First-principles data

ZrCo3B2 (zirconium cobalt boride) [R-3m, no. 166] by r2SCAN meta-GGA => cell volume per atom 10.0 A^3/atom [experiment: ZrCo3B2 (P6/mmm): volume 10.39 Å³/atom (diffraction)]
Y2Zn6Ge3 [P-62m] by r2SCAN meta-GGA => zz component of the Y electric-field-gradient tensor in its principal axis system -2.78 ×10²¹ V/m², η of the EFG at Y 0.00, zz component of the Ge electric-field-gradient tensor in its principal axis system 3.46 ×10²¹ V/m², η of the EFG at Ge 0.39, magnitude of e²qQ/h at the Ge site 16.4 MHz, max. NQR freq. (Ge) 2.70 MHz
La7SbS5 [Cmcm] by r²SCAN+rVV10 => formation energy -2.11 eV atom⁻¹
Sm4GaSbS9 [Aea2] by revPBE+D3 => formation energy -1.69 eV atom⁻¹
YCuOTe [P4/nmm, no. 129] by r2SCAN meta-GGA => root-mean-square displacement of Y along one axis at 0 K 0.038 Å, root-mean-square displacement of Cu along one axis at 0 K 0.058 Å, root-mean-square displacement of O along one axis at 0 K 0.055 Å, root-mean-square displacement of Te along one axis at 0 K 0.040 Å
LaNi3Rh2 intermetallic [P6/mmm, no. 191] by r2SCAN meta-GGA => computed band gap 0.00 eV
TiMnH (titanium manganese hydride) [P4/mmm, no. 123] by r2SCAN meta-GGA => theoretical density 5.40 g cm⁻³, E_coh 3.69 eV atom⁻¹, electronic DOS g(E_F) 0.46 per eV per atom
Bi5S8 [F-43m] by r²SCAN+rVV10 => bismuth 6s density of states at the Fermi energy per eV per bismuth atom 0.11, bismuth 6p density of states at the Fermi energy per eV per bismuth atom 0.017, sulfur 3p density of states at the Fermi energy per eV per sulfur atom 0.31
Sb2O2ClF [P-1, no. 2] by r²SCAN+rVV10 => theoretical density 4.85 g cm⁻³, decomposition energy ΔE_d (compound minus competing phases) 24 meV atom⁻¹, E_coh 3.87 eV atom⁻¹
Ge4SiC [P3m1, no. 156], 5 GPa by rSCAN => density of states N(E) averaged over approximately E_F ± 0.2 eV 0.119 states/eV per atom
Ca3NF3 [Pm-3m], (100) surface by r²SCAN+rVV10 => E_surf 0.70 J/m^2
LaAu2(SO4)4 [C2/m, no. 12] by r2SCAN meta-GGA => opposite-spin valence band edge below the VBM 1.43 eV, absolute difference between majority- and minority-spin CBM energies 0.00 eV
In3GaAl2Sb6 (indium gallium aluminum antimonide) [P3m1, no. 156] by DFT (PBEsol) => polycrystalline shear modulus in the Voigt-Reuss-Hill approximation 23.07 GPa, Hill-averaged Young's modulus 59.41 GPa, C11 80.09 GPa, C12 34.38 GPa, C13 23.98 GPa, C33 94.26 GPa
C5H6N4OS [C2/c, no. 15] by r²SCAN+rVV10 => N 2p orbital occupancy per atom 3.5, DOS-weighted average of E − E_VBM over occupied N 2p states -5.32 eV, S 3p orbital occupancy per atom 4.4, DOS-weighted average of E − E_VBM over occupied S 3p states -1.33 eV
Pb7SnTe8 (lead tin telluride) [Fm-3m, no. 225] by HSE06 hybrid DFT => computed electronic band gap E_g with SOC included 0.00 eV
Sc3GaO6 [R-3], Ni on Sc's site, in the growth that favours it most by r²SCAN with HSE06 band edges => defect formation energy at mid-gap 0.53 eV
I-copper tungsten sulfide, Cl substituting for S, under the most favorable growth conditions for the defect by r²SCAN+rVV10 with HSE06 band edges => defect formation energy at mid-gap 1.45 eV
strontium selenide (100)/HgCdTe2(001) [zincblende (100)] by r²SCAN+rVV10 => work of separation per unit area 0.49 J/m^2, shortest interfacial contact distance 2.94 Å, interface dipole -0.83 eV
Rb2BaSn2Se4 (rubidium barium tin selenide) [C2/m, no. 12] by DFT-LDA (remark: doubtful: it includes the strain energy of another functional's geometry) => formation energy -1.05 eV atom⁻¹
Mg4In7Bi intermetallic [C2/m, no. 12] by r2SCAN meta-GGA => ε″ (interband, 0.5 eV) 164, ε″ (interband, 0.75 eV) 114, ε″ (interband, 1 eV) 87, ε″ (interband, 1.25 eV) 60, ε″ (interband, 1.5 eV) 43, ε″ (interband, 2 eV) 22
Ir2FeGa intermetallic [P4/mmm, no. 123] by r2SCAN meta-GGA => color coordinate L* 77, CIELAB a* -1, b* (CIELAB color) -1, chroma in the CIE L*a*b* colour space 1
nickel diantimonide on an O-terminated diamond(111) substrate by r2SCAN meta-GGA => energy per unit interface area -1.55 J/m^2
TmMoO4F [C2/m, no. 12], S substituting for F, under the most favorable growth conditions for the defect by r²SCAN with HSE06 band edges (remark: further charges may be stable) => formation energy (charge +3, Fermi level at VBM) -5.01 eV, formation energy (charge +2, Fermi level at VBM) -3.33 eV, formation energy (charge +1, Fermi level at VBM) -1.14 eV, formation energy (charge 0, Fermi level at VBM) 2.26 eV, formation energy (charge -1, Fermi level at VBM) 5.63 eV
La2Pt4InPb3 intermetallic [P-4m2, no. 115] by PET-MAD-S 1.6 (machine-learned potential) => lowest optical-branch frequency at the BZ center (negative for an imaginary mode) -54.37 1/cm
Hf4Fe2Sn5 [P2/m] by r2SCAN meta-GGA => net magnetization 0.00 μ_B/atom
V3PtC (vanadium platinum carbide) [Pm-3m, no. 221] by r2SCAN meta-GGA => elastic modulus c11 462 GPa, elastic modulus c12 107 GPa, elastic modulus c44 119 GPa
Ca3ZnAl3In2 intermetallic [P-62m, no. 189] by DFT (PBEsol) => lowest optical-branch frequency at the BZ center (negative for an imaginary mode) 88.51 1/cm, phonon-limited in-plane resistivity ρ_ab at room temperature 36.07 micro-ohm cm, e-ph resistivity at room temperature (I ∥ c) 19.28 micro-ohm cm, electron-phonon mass enhancement parameter λ 0.334, electron mean free path λ (300 K) 8.090 nm
Mo15Co [Pm-3m], +0.75% uniaxial strain along [111] by SevenNet-0 (machine-learned potential) => strain energy 0.076 meV atom⁻¹, applied uniaxial stress (σ > 0 for tension) 0.215 GPa
SbSO [I4/mmm, no. 139], +1% axial strain in the [110] direction by r2SCAN meta-GGA => average strain perpendicular to the loading direction -0.194 %
Cs3AsS4 (cesium tetrathioarsenate) [Pnma, no. 62], native S interstitial by r²SCAN+rVV10 with HSE06 band edges => emission FWHM at room temperature for electron capture in charge state +1 0.39 eV
Ca4Mn2O7 [Cmce] by r²SCAN+U (remark: without LO-TO splitting) => highest-frequency Γ mode without LO–TO splitting 760 1/cm
RbCuSb2Cl8 [P-1, no. 2] by r²SCAN+rVV10 => Rb 4p orbital occupancy per atom 6.0, DOS-weighted average of E − E_VBM over occupied Rb 4p states -10.30 eV, Cu 3d orbital occupancy per atom 9.8, DOS-weighted average of E − E_VBM over occupied Cu 3d states -0.37 eV, Sb 5s orbital occupancy per atom 1.9, DOS-weighted average of E − E_VBM over occupied Sb 5s states -8.46 eV